Computed values

Formula & Symmetry & Case & Functional & Volume [Å3/atom] & expt. \\
\hline
Na$_{3}$Sc$_{3}$IrO$_{8}$ & R$\bar{3}$m & - & r2SCAN meta-GGA & 12.2 & - \\
corundum-type Ga$_{2}$O$_{3}$ & - & +3% [1$\bar{1}$00] uniaxial strain & GFN1-xTB (tight binding) & 10.5 & unstrained Ga2O3 (C2/m): volume 10.44 Å³/atom (273 K, diffraction) \\
ZnBeSeS & R3m & - & r2SCAN+rVV10 & 18.2 & - \\
CuZnBi & Cmcm & - & vdW-DF2 & 23.7 & - \\
Nb4MoSi & Cmmm & - & r2SCAN meta-GGA & 16.8 & - \\
Cs$_{2}$KYAs$_{2}$ & Ibam & - & r2SCAN+rVV10 & 38.2 & - \\
Zr$_{3}$TiAs$_{4}$ & P3m1 & pressurized to 2.5 GPa & DFT (PBEsol) & 18.7 & - \\
MgSnGeO$_{3}$ & Cm & - & DFT (PBEsol) & 15.7 & - \\